Calculated properties

Q: What does DFT-r2SCAN give for thiospinel CuPt2S4?
A: The mean atomic volume is 17.7 A^3/atom.

Task: estimate the r2SCAN+SOC result for a neutral Pt_i center in Pt3In4 (R-3m) (indium-rich, 28 atoms/cell) (remark: doubtful: it includes the strain energy of another functional's geometry).
Answer: E_form 1.16 eV

Task: estimate the DFT-r2SCAN result for HfZr5N6 (C2/m).
Answer: electronic density of states N(E_F) with SO coupling 0.31 per eV per atom and atomization energy per atom with SOC 7.15 eV per atom

Q: What does DFT-r2SCAN give for YPO4(001) (P2_1/c) (O-terminated, with 2 O beneath, from the bulk band edges)?
A: The surface ionization potential (IP) is 8.20 eV.

Task: estimate the DFT-r2SCAN result for Zr3Mn2Pt (P4/mmm).
Answer: manganese electric field gradient (V_zz) 1.34 ×10²¹ V/m², η of the EFG at Mn 0.00, Mn quadrupolar coupling constant C_Q (absolute value) 10.7 MHz and highest pure quadrupole resonance frequency of manganese 3.21 MHz

Task: estimate the r2SCAN+U+rVV10 result for K3TiCl6 (P2_1/c).
Answer: width of the fully spin-polarized energy window below the VBM 1.69 eV and conduction band edge splitting ΔE_c between spin channels 0.61 eV

Task: estimate the DFT-HSE06 result for SrCaLaBiO6 (P21).
Answer: calculated band gap 4.12 eV

Q: What does r2SCAN with HSE06 band edges give for a Co_Zn center in Sr3ZnPtO6 (R-3c) (at the chemical potential limit most favorable to the defect)?
A: The formation energy E_f of the defect with charge +2 for a Fermi level at the top of the valence band is -0.89 eV, the formation energy E_f of the defect with charge +1 for a Fermi level at the top of the valence band is -0.72 eV and the formation energy E_f of the defect with charge -1 for a Fermi level at the top of the valence band is 3.69 eV.

Task: estimate the r2SCAN with HSE06 band edges result for S vacancy in Sc2S3 (P-1) (site 2i at 0.35 0.22 0.38, in the growth that favours it most) (remark: further charges may be stable).
Answer: formation energy with the Fermi level at midgap 1.11 eV

Q: What does r2SCAN+rVV10 with HSE06 band edges give for monolayer ZrNCl on Pd(100) (remark: this method failed a lab check: a barrier's change between two contacts, against spectra)?
A: The Schottky barrier to the conduction band is 0.154 eV and the Schottky barrier to the valence band is 2.73 eV.

Q: What does r2SCAN+rVV10 give for Cs3Ag2PdCl9 (P-3m1)?
A: The Ag 4d PDOS at E_F (states/eV/Ag atom) is 0.31, the Pd 4d PDOS at E_F (states/eV/Pd atom) is 0.42 and the Cl 3p PDOS at E_F (states/eV/Cl atom) is 0.17.

Q: What does DFT-r2SCAN give for V6AuSb (Pm-3)?
A: The Sb quadrupolar coupling constant C_Q (absolute value) is 30.2 MHz and the highest pure quadrupole resonance frequency of antimony is 9.06 MHz.

Task: estimate the DFT-HSE06 result for FrNpSe3 (Pm-3m).
Answer: calculated band gap 0.00 eV

Task: estimate the DFT-r2SCAN result for Cs5TlF6 (C2/m).
Answer: number of electrons in occupied 5p states per Cs atom 5.9, normalized first moment of the occupied Cs 5p projected density of states about the VBM -6.13 eV, number of electrons in occupied 6s states per Tl atom 1.9, normalized first moment of the occupied Tl 6s projected density of states about the VBM -2.43 eV, number of electrons in occupied 6p states per Tl atom 0.5 and normalized first moment of the occupied Tl 6p projected density of states about the VBM -2.23 eV

Task: estimate the r2SCAN+U+rVV10 result for HfVCl6 (P-31c).
Answer: hafnium electric field gradient (V_zz) 0.32 ×10²¹ V/m², η of the EFG at Hf 0.00, Hf quadrupolar coupling constant C_Q (absolute value) 26.2 MHz, highest pure quadrupole resonance frequency of hafnium 5.61 MHz, vanadium electric field gradient (V_zz) -0.26 ×10²¹ V/m² and η of the EFG at V 0.00

Task: estimate the Stillinger-Weber (force field) result for Hg2Zn3Se4Te (R3m) (at a pressure of 4 GPa).
Answer: lowest optical phonon frequency at Γ (imaginary shown as negative) 32.69 cm-1

Q: What does DFT-HSE06 give for SrRhV2O8 (P-3m1)?
A: The calculated band gap is 0.64 eV.

Task: estimate the DFT-r2SCAN result for LaMg2Pd4Al (R-3m).
Answer: number of electrons in occupied 5d states per La atom 2.1, centroid of the occupied La 5d PDOS (E_F = 0) -1.86 eV, number of electrons in occupied 4f states per La atom 0.2, centroid of the occupied La 4f PDOS (E_F = 0) -1.78 eV, number of electrons in occupied 4d states per Pd atom 9.5 and centroid of the occupied Pd 4d PDOS (E_F = 0) -3.33 eV

Task: estimate the DFT-r2SCAN result for La3HfP4 (Cmmm).
Answer: density of states at the Fermi level 0.24 per eV per atom

Task: estimate the r2SCAN+rVV10 result for ZrW2O8 (C2/m).
Answer: rms displacement of O along the a axis at 298 K 0.111 Å, b-axis RMS displacement of O at 298 K 0.112 Å and u_rms of O along c at 298 K 0.122 Å

Q: What does r2SCAN+rVV10 give for gypsum (CaSO4·2H2O)?
A: The F_vib(50 K) is 160 meV per atom, the F_vib(100 K) is 159 meV per atom, the F_vib(200 K) is 152 meV per atom, the F_vib(298 K) is 139 meV per atom, the F_vib(600 K) is 72 meV per atom and the F_vib(1000 K) is -61 meV per atom.

Task: estimate the r2SCAN + SOC result for electrons in Sr2Zn3(PO4)2(TeO3)2 (P2_1/c).
Answer: absolute Seebeck coefficient S(T = 300 K) at doping level N = 1e+18 cm⁻³ -552 μV/K, absolute Seebeck coefficient S(T = 300 K) at doping level N = 1e+19 cm⁻³ -355 μV/K, absolute Seebeck coefficient S(T = 300 K) at doping level N = 1e+20 cm⁻³ -166 μV/K and absolute Seebeck coefficient S(T = 300 K) at doping level N = 1e+21 cm⁻³ -47 μV/K

Task: estimate the DFT-r2SCAN result for ordered Hf0.25Zr0.75Se3 (Cm).
Answer: calculated lowest direct band-gap energy E_dir 0.953 eV

Task: estimate the r2SCAN + SOC result for Ba2Fe2O5 (C2/c).
Answer: anisotropy energy E_ani 0.029 meV per magnetic atom

Task: estimate the HSEsol+SOC result for ordered Mg0.25Zn0.75Te (Pm).
Answer: calculated band gap 1.86 eV
Measurements on Mg0.25Zn0.75Te (alloy, F-43m) find a band gap of 2.4 eV (UV-vis-NIR transmittance).

Q: What does DFT-r2SCAN give for Ti5CoPd4 (Pmm2)?
A: The C44 is 73.1 GPa, the C55 is 77.8 GPa and the C66 is 32.8 GPa.

Q: What does LDA (VWN) give for CeIrSi3 (I4mm)?
A: The calculated band gap is 0.00 eV.
In experiments on CeIrSi3 (I4mm), the band gap is 0 eV (a metal, no gap).

Q: What does DFT-r2SCAN give for Ti2Te (Cmcm)?
A: The nearest-neighbour Ti–Te distance is 2.81 Å and the first-neighbor distance r(Ti–Ti) is 2.89 Å.

Q: What does r2SCAN+rVV10 give for Na2AgInBr6 (R3)?
A: The calculated smallest direct band-gap energy E_g,dir is 1.90 eV.

Q: What does r2SCAN+rVV10 with HSE06 band edges give for a Pb_Bi center in Bi2OS2 (P4/nmm) (2c site at fractional coordinates (0.25, 0.25, 0.63), growth optimized for forming this defect) (remark: further charges may be stable)?
A: The formation energy with the Fermi level at midgap is 0.44 eV.

Task: estimate the DFT-r2SCAN result for NbCrMnAl (F-43m).
Answer: Drude plasma frequency 0.44 eV, rms band velocity at the Fermi level 2.80 ×10⁵ m/s, ρ_0λ product 804 ×10⁻¹⁶ Ω m² and spin polarisation of the current -100 %

Q: What does r2SCAN+rVV10 give for Cs3KCu2P2 (Pm)?
A: The potassium electric field gradient (V_zz) is 0.62 ×10²¹ V/m², the η of the EFG at K is 0.26, the K quadrupolar coupling constant C_Q (absolute value) is 0.908 MHz, the highest pure quadrupole resonance frequency of potassium is 0.459 MHz, the copper electric field gradient (V_zz) is -10.8 ×10²¹ V/m² and the η of the EFG at Cu is 0.10.